Computed values

DFT-HSE06 run on cubic BAs [F-43m, No. 216], at 2.5 GPa finished: calculated minimum vertical band gap = 4.162 eV; vs lab value: BAs (zinc blende, F-43m) at ambient pressure: smallest direct gap 4.12 eV (300 K, spectroscopic ellipsometry)
DFT-PBE run on antifluorite Mg2Si, +0.5% biaxial strain in the (110) plane (remark: doubtful: the gap is so narrow that the bands may be crossed or inverted) finished: calculated minimum vertical band gap = 1.722 eV; vs lab value: unstrained Mg2Si (antifluorite, Fm-3m): smallest direct gap 2.27 eV (E0 transition at k = 0, tentative assignment, electroreflectance)
WC run on hexagonal KNbO2 [P63/mmc, No. 194] finished: calculated minimum vertical band gap = 1.510 eV
HSE06@PBE run on cubic ZrPtGe [F-43m, No. 216], at 12 GPa finished: calculated minimum vertical band gap = 2.529 eV
HSE06@PBE run on thenardite (Na2SO4) [Fddd], +1.5% biaxial strain in the (001) plane finished: calculated minimum vertical band gap = 7.054 eV
optB88-vdW run on K2NiF4-type Sr2TiO4 finished: calculated minimum vertical band gap = 2.154 eV
HSE06@PBE run on (0001) hexagonal GeO2 surface, 9.5 Å film finished: calculated minimum vertical band gap = 5.241 eV; vs lab value: bulk GeO2 (hexagonal, quartz type, P3121): band gap 6.6 eV
DFT-PBEsol run on rutile ZnF2 [P42/mnm], at 16 GPa finished: calculated minimum vertical band gap = 3.561 eV; vs lab value: ZnF2 (P42/mnm) at ambient pressure: band gap 7.0 eV